Computed values

At the r2SCAN meta-GGA level, monoclinic La<sub>3</sub>AcRu [C2/m] shows an imaginary part of the interband dielectric function at 3 eV of 11 and an imaginary part of the interband dielectric function at 5 eV of 5.5.

According to HSE06 hybrid DFT, rhombohedral Sb<sub>2</sub>Te<sub>3</sub> [R-3c] (+1% uniaxial deformation along [1-100]) has a mean atomic volume of 36.4 Å³/atom. Experiment gives unstrained Sb2Te3 (R-3m) a volume of 31.24 Å³/atom (diffraction).

At the r2SCAN+D3(BJ)-ATM level, triclinic C<sub>4</sub>H<sub>8</sub>N<sub>2</sub>O<sub>2</sub>Se [P-1] (at p = 3 GPa) shows an electron band mass of 3.70 m₀.

According to r2SCAN meta-GGA, Mn2Fe3Al4 [P1] has a mean atomic volume of 13.2 Å³/atom.